The electron affinity of barium (Ba) is 0.14 eV.

The electron affinity of rhodium (Rh) is 1.14 eV.

The electron affinity of thallium (Tl) is 0.32 eV.

What is the electron affinity of ytterbium (Yb)? It is zero or negative, since the atom doesn't bind an extra electron.

The measured electron affinity of arsenic (As) is 0.80 eV.

The electron affinity of nitrogen (N) is not positive, as its atom forms no stable anion.